r2SCAN+SOC gives a neutral La vacancy in LaZrGe (space group P4/nmm) (24-atom cell) a density of states within about 0.4 eV of the Fermi level of 1.065 states/eV per atom.
HSE06 predicts that the (0001) surface of C40 TiSi2 (space group P6222) (4.4 Å film) (remark: doubtful: it includes the strain energy of another functional's geometry) has a surface energy of 2.0 J/m2.
HSE06 predicts that Cr<sub>2</sub>La<sub>2</sub>SrO<sub>7</sub> (space group I4/mmm) has a calculated band gap of 3.4 eV.
r2SCAN+rVV10 predicts that PuHg<sub>2</sub>Rb<sub>2</sub>Te<sub>4</sub> (space group C2/m) has a field gradient Vzz (Rb) of 0.64 ×10²¹ V/m², a field gradient's asymmetry (Rb) of 0.13, a quadrupole coupling size (Rb) of 2.07 MHz and a highest NQR line (Rb) of 1.04 MHz.
r2SCAN+rVV10 gives NiSb<sub>2</sub>(110) deposited on ZrB<sub>2</sub>(10-11), coincidence cell 3 a work of separation of 2.37 J/m², a shortest distance across of 2.05 Å and a contact potential of 0.570 eV.
r2SCAN+rVV10 predicts that the (001) surface of C2H6CdO6 (space group P21/c) (ending in HO over half a plane of H, H and CO) has an outer atoms move out from slab middle (H) of 0.02 Å and an outer atoms move out from slab middle (O) of 0.01 Å.
r²SCAN gives Ni (space group Fm-3m) a volume of 11 Å³/atom. In experiments on it, the volume is 10.94 Å³/atom (diffraction).
HSE06 + spin-orbit coupling predicts that electron transport in Y<sub>7</sub>LuO<sub>12</sub> (space group I2<sub>1</sub>2<sub>1</sub>2<sub>1</sub>) has a Seebeck coefficient at 900 K (doping 1e+18 per cm³) of -553 μV/K, a Seebeck coefficient at 900 K (doping 1e+19 per cm³) of -356 μV/K, a Seebeck coefficient at 900 K (doping 1e+20 per cm³) of -172 μV/K and a Seebeck coefficient at 900 K (doping 1e+21 per cm³) of -40 μV/K.